With r²SCAN, we obtain for CLuNZr [No. 160] a mean atomic volume of 13.2 A^3/atom.
Calculations on calcite-type lutetium orthoborate with r²SCAN yield a mean atomic volume of 11.3 A^3/atom. In the lab, LuBO3 (R-3c) shows a volume of 11.31 Å³/atom (diffraction).
Calculations on GaAlP2 [P3m1] (+1% uniaxial strain along [0001]) with GFN1-xTB (tight binding) yield a mean atomic volume of 22.1 A^3/atom.
With GGA-PBE, we obtain for Cs10Pd3Pt2 [No. 71] a mean atomic volume of 49.4 A^3/atom.
With PET-OMat-S (machine-learned potential), we obtain for MgO2Zn [No. 123] ((001)-plane biaxial strain: +2.4%) a mean atomic volume of 10.2 A^3/atom.
With optB88-vdW, we obtain for Co2NiTi [No. 123] a mean atomic volume of 11.6 A^3/atom.
Calculations on CuAu-ordered AsGa2P [No. 115] with GGA-PBEsol yield a mean atomic volume of 21.4 A^3/atom.
Calculations on rock-salt boron monophosphide with WC yield a mean atomic volume of 9.9 A^3/atom. Experimentally, BP (F-43m) has a volume of 11.68 Å³/atom (diffraction).
With r2SCAN+rVV10, we obtain for La2Na2OSb2 [No. 139] a mean atomic volume of 25.6 A^3/atom.
With r²SCAN, we obtain for cubic perovskite SrTaO3 [Pm-3m] a mean atomic volume of 13.1 A^3/atom.
With PET-OMat-S (machine-learned potential), we obtain for Si4TiZr [No. 22] a mean atomic volume of 15.5 A^3/atom.
With r²SCAN, we obtain for HfCuSn [P63mc] a mean atomic volume of 18.4 A^3/atom.
With PBEsol+SOC, we obtain for cubic zirconium(III) nitride a mean atomic volume of 11.8 A^3/atom. In the lab, it shows a volume of 11.99 Å³/atom (diffraction).
Calculations on AsRu2Si [No. 11] with r²SCAN yield a mean atomic volume of 14.2 A^3/atom.
Calculations on Fe2Al3S7 [P1] with r2SCAN+rVV10 yield a mean atomic volume of 20.9 A^3/atom.
Calculations on Na3NbO4 [C2/m] with r2SCAN+rVV10 yield a mean atomic volume of 11.9 A^3/atom. In experiments on it, the volume is 12.25 Å³/atom (300 K, diffraction).
Calculations on K2CdI4 [P21] with r²SCAN yield a mean atomic volume of 44.0 A^3/atom.
Calculations on alpha-wolfram with r²SCAN yield a mean atomic volume of 15.9 A^3/atom. Experiment gives it a volume of 15.85 Å³/atom (298 K, diffraction).
With GGA-PBEsol, we obtain for AlPO4 [C2] a mean atomic volume of 17.5 A^3/atom. When AlPO4 (P3121) is measured, the volume is 12.86 Å³/atom (diffraction).
Calculations on CoMg6Ni2 [No. 21] with GGA-PBE yield a mean atomic volume of 17.2 A^3/atom.
Calculations on CsBaPd4As4 [P4/mmm] with r²SCAN yield a mean atomic volume of 24.3 A^3/atom.
Calculations on B1 columbium carbide (under an applied pressure of 5 GPa) with MACE-MPA-0 (machine-learned potential) yield a mean atomic volume of 11.2 A^3/atom. In experiments on NbC (Fm-3m) at ambient pressure, the volume is 11.16 Å³/atom (diffraction).
With GGA-PBE, we obtain for rock-salt plutonium monosulphide a mean atomic volume of 22.3 A^3/atom. In experiments on it, the volume is 21.14 Å³/atom (diffraction).
Calculations on AuGaS2 [No. 166] with r2SCAN+rVV10 yield a mean atomic volume of 19.8 A^3/atom.